C18H18Cu3N18Na2O6 [P-1] | r²SCAN+rVV10 | elastic constant (C11): 20.6 GPa | elastic constant (C12): 15.2 GPa | elastic constant (C13): 9.6 GPa | elastic constant (C22): 27.3 GPa | elastic constant (C23): 11.5 GPa | elastic constant (C33): 19.4 GPa
Be2Al2Si2P5N [P1], -3.6% uniaxial strain along [100], other dimensions held | DFT-r2SCAN (remark: doubtful) | mean electronic relative permittivity: 8.685 | long-wavelength refractive index (mean over directions): 2.947
ZnRe2O8 (zinc perrhenate) [P-3m1] | r²SCAN+rVV10 | energy above hull: 0.0 meV/atom | cohesive energy: 5.42 eV/atom | density: 5.54 g/cm³ | formation energy with spin-orbit coupling: -1.727 eV/atom; vs expt.: ZnRe2O8 (phase not stated): density = 5.46 g/cm³
copper silicide CuSi [P6_3/mmc] | DFT (LDA) | mean Fermi velocity: 8.159 10⁵ m/s | energy relative to the Immm structure: 359.4 meV/atom
Bi2Sb2S3 [R-3m] | r²SCAN+rVV10 | highest mode slope: 1.4 cm-1/GPa | highest mode Gruneisen parameter: 0.16 | least Gruneisen parameter of modes from 50 cm-1: -0.33 | bulk modulus: 29 GPa
zinc manganese fluoride ZnMnF4 [P2_1/c] | r²SCAN+U | bulk over shear modulus: 3.12 | longitudinal sound speed: 5.79 km/s | transverse sound speed: 2.75 km/s | mean sound speed: 3.09 km/s | Debye temperature: 398 K | minimum lattice thermal conductivity: 1.2 W/(m K)
intermetallic Sr3Pt4Ga7 [C2/m] | DFT-r2SCAN | nearest neighbours (Pt–Ga): 2.54 Å | nearest neighbours (Sr–Pt): 3.01 Å | nearest neighbours (Sr–Ga): 3.12 Å
magnesium lanthanum tin oxide MgLa2SnO6 [R-3], +2.4% uniaxial strain parallel to [0001] | HISS (remark: without LO-TO splitting) | highest zone-center phonon frequency: 713 cm-1; vs expt.: unstrained MgLa2SnO6 (P21/c): highest zone-centre phonon = 668.6 cm⁻¹ (powder, Raman)
barium scandium arsenide Ba2ScAs2 [Ibam] | r²SCAN+rVV10 | electrons per atom (filled shells, Ba 5p): 6.0 | band centre from the Fermi level (filled shells, Ba 5p): -14.65 eV | electrons per atom (filled shells, Sc 3d): 2.0 | electrons per atom (filled shells, As 4s): 1.7 | band centre from the Fermi level (filled shells, As 4s): -10.85 eV | electrons per atom (filled shells, As 4p): 4.6
C14H10Co2O10 [P-1] | r²SCAN+rVV10 | theoretical band gap: 2.70 eV
Au(001)/MoN(10−10) (δ-MoN type) interface | r²SCAN+rVV10 | work of separation: 1.95 J/m² | work of adhesion (at most twice the metal's surface energy): 1.95 J/m² | contact angle: 66.4 degrees | spacing: 1.87 Å
intermetallic Hf2AuZn [P4/mmm] | DFT-r2SCAN | volume: 18.6 Å³/atom